Simulation summary

Crystal, Space group, System, Theory, Remark, Calculated bandgap energy [eV], lab value
Cs₈MoAs₁₄O₄, No. 5, start: HSE06, GW (G₀W₀@HSE06), -, 2.86, -
Fe₂As (diiron arsenide), No. 129, -, HSE03, -, 0.00, "band gap = 0 eV (metallic, no gap)"
Sn₂HgZn₂Te₅, No. 160, -, AK13, -, 0.50, -
Pb₂Ge₃, No. 160, -, HSE06, -, 0.00, -
SrZn₂Sb₂, No. 164, -, GW (G₀W₀@HSE06), -, 0.54, "band gap = 0.27 eV (polycrystal, thermal gap from the Seebeck maximum)"
Ca₂TbUO₆, No. 146, -, HSE06, 4f levels left out, 4.05, -
CsTa3O6(SeO3)2, P-3m1, on the r2SCAN structure, DD-RSH-CAM with spin-orbit coupling, -, 5.72, -
NpOS, No. 129, -, HSE06, -, 0.43, -
Pt₂CoAl₄, No. 123, -, WC, -, 0.00, -
Ba2MgMo4O10(SeO3)4, P1, -, HSE06, -, 2.22, -
B₄N₃As, No. 38, -, HSE06, doubtful, 0.26, -
Ba₂MnF₆, No. 164, -, HSE06, -, 5.93, -